| Crystal | Symmetry | System | Theory | Remark | Result | measured |
|---|---|---|---|---|---|---|
| AlMoB MAB phase | - | (010) slab | PET-MAD (on structures that it relaxed, not DFT) | - | barrier to splitting gaseous H2 by a learned potential, which relaxed the structures 0.27 eV | - |
| Sn2GeC | P3m1 | - | SevenNet-l3i5 (machine-learned potential) | - | lowest optical phonon at the zone centre (negative if imaginary) 61.23 cm⁻¹ | - |
| Sr3Pb | I-42m | - | r2SCAN+rVV10 | - | calculated band gap 0.00 eV | - |
| hexagonal Ga2Y | P6/mmm | - | PET-OMat-S (machine-learned potential) | - | elastic constant C44 55.72 GPa; Poisson's ratio (Hill average) 0.206; longitudinal speed of sound in a polycrystal 4.704 km/s; transverse speed of sound in a polycrystal 2.862 km/s; elastic Debye temperature 340.4 K | - |
| rhombohedral CoO2H (cobalt oxyhydroxide) | R-3m | - | hybrid DFT (HSE06) | - | calculated least direct gap 4.22 eV | - |
| monoclinic MnBiTe2I | C2/m | - | r2SCAN+rVV10 | - | largest atomic moment 4.48 μB; magnetisation 0.00 T; lead of parallel spins over the best other order -23.3 meV per magnetic atom | - |
| NbNiP8 | P-31c | - | DFT-PBEsol | - | net moment 0.00 μB/atom | - |
| monoclinic Rh2PS3 | P2_1 | - | DFT-PBE | - | density 5.93 g/cm³; cohesive energy 4.58 eV/atom; states at Fermi level 0.49 per eV per atom | - |
| trigonal NaSbTeO6 | P312 | - | DFT (r2SCAN) | - | volume 13.4 Å³/atom | - |
| lithium-doped CuInSe2 with a dopant concentration of 10^18.5 cm⁻³, annealed at 350 °C after growth at 350 °C, an anion share of 1, a copper share of 0.6 and a hydrogen partial pressure of 10^−2 bar | - | - | r2SCAN | - | log10 of the holes per cm³ 21.09; acceptor level 0.0386 eV; log10 of the compensating charge per cm³ 18.62 | - |
| B1 niobium carbide | - | at 4 GPa | DFT-PBEsol | - | volume 10.9 Å³/atom | NbC (Fm-3m) at ambient pressure: volume 11.16 Å³/atom (diffraction) |
| LiAuBi | F-43m | - | DFT (r2SCAN) | - | volume 23.3 Å³/atom | - |
| MgIn2Sn2 | C2/m | - | r2SCAN, for the best-conducting or the mean polarisation | - | energy of the lowest plasmon for the best-conducting or the mean polarisation 12.21 eV | - |
| monoclinic PaO2I | C2/m | - | r2SCAN+rVV10 | - | volume 22.0 Å³/atom | - |
| tetragonal BiIr2Y5 | I4/mcm | - | DFT (r2SCAN) | - | spin polarisation of the current, negative for the minority spin 0.0 %; lowest plasma frequency of any direction 2.11 eV; highest plasma frequency of any direction 2.26 eV; resistivity times mean free path 25.6 10⁻¹⁶ Ω m²; resistivity times mean free path, along the best axis 24.9 10⁻¹⁶ Ω m²; resistivity times mean free path, along the worst axis 26.9 10⁻¹⁶ Ω m² | - |
| monoclinic Na3Rb2IO6 | C2/m | - | r2SCAN+rVV10 | - | density 4.33 g/cm³; energy above competing phases 21 meV/atom; cohesive energy 3.40 eV/atom | - |
| FeWN2 | P63/mmc | - | DFT (r2SCAN) | - | magnetisation 0.00 T; size of the spin polarisation at Fermi level 0.0 %; lead of parallel spins over the best other order -39 meV per magnetic atom | - |
| RbGdO2 | R-3m | - | hybrid DFT (HSE06) | - | calculated least direct gap 5.01 eV; density 6.42 g/cm³ | - |
| scheelite-type barium tungstate | I4_1/a | - | DFT-PBEsol | - | elastic constant C44 26.65 GPa; highest zone-centre vibration of the computed cell 916.6 cm⁻¹; Poisson's ratio (Hill average) 0.325; longitudinal speed of sound in a polycrystal 3.860 km/s; transverse speed of sound in a polycrystal 1.968 km/s; elastic Debye temperature 258.1 K | - |
| cubic ordered Ba0.25Ca0.75S | Pm-3m | - | DFT-PBEsol | - | transverse speed of sound in a polycrystal 3.316 km/s; elastic Debye temperature 373.3 K | - |
| monoclinic Ti2Co3Br12 | Cm | - | r2SCAN+U+rVV10 | the magnetic order is undecided | largest atomic moment 2.67 μB; magnetisation 0.28 T; lead of parallel spins over the best other order 0.0 meV per magnetic atom | - |
| CsCl-type MgY | - | (210) slab | DFT (r2SCAN) | - | surface energy 1.12 J/m2 | - |
| tetragonal V2NiN2 | I4/mmm | - | DFT (r2SCAN) | - | density 6.56 g/cm³; energy above competing phases 175 meV/atom; cohesive energy 5.62 eV/atom; states at Fermi level 0.49 per eV per atom | - |
| KCo2In9 | P6/mmm | neutral Co vacancy, 24-atom cell | DFT-PBE | - | density of states within about 0.4 eV of the Fermi level 0.431 states/eV per atom | - |
| La2CoMnO6 | P21/c | - | DFT-PBE | - | largest atomic moment 2.55 μB; magnetisation 0.59 T; size of the spin polarisation at Fermi level 100 %; lead of parallel spins over the best other order 3 meV per magnetic atom | saturation moment per atom 0.568 μB (powder, 5 K, vibrating-sample magnetometry at 5 T) |
| hexagonal LiBC (lithium borocarbide) | P6_3/mmc | - | PBEsol on HSE06 bands + SOC | - | hole mobility at 300 K (in the basal plane) 107.1 cm²/(V s); hole mobility at 300 K (along c) 107.7 cm²/(V s); hole mobility at 300 K (along the stress) 107.1 cm²/(V s); hole mobility at 300 K (across the stress, on average) 107.4 cm²/(V s) | - |
| ilmenite-type VCuO3 | R-3 | - | r2SCAN+rVV10 | - | density 5.54 g/cm³; energy above competing phases -21 meV/atom; cohesive energy 5.49 eV/atom | - |
| LuSBr | Pmmn | - | HSE06+D3 | - | volume 26.9 Å³/atom | - |
| rhombohedral Be4CrC3 | R-3m | - | time-dependent LDA | - | main peak of electron energy loss by TDDFT 23.9 eV | - |
| orthorhombic BeCN2 | Cmm2 | - | DFT (r2SCAN) | - | density 2.09 g/cm³; cohesive energy 5.74 eV/atom | - |
| triclinic LuIO5H2 | P1 | - | r2SCAN+rVV10 | - | density 4.91 g/cm³; energy above competing phases 76 meV/atom; cohesive energy 4.33 eV/atom | - |
| rhombohedral TaMoC2 | R3m | - | optB88-vdW | - | calculated band gap 0.00 eV | - |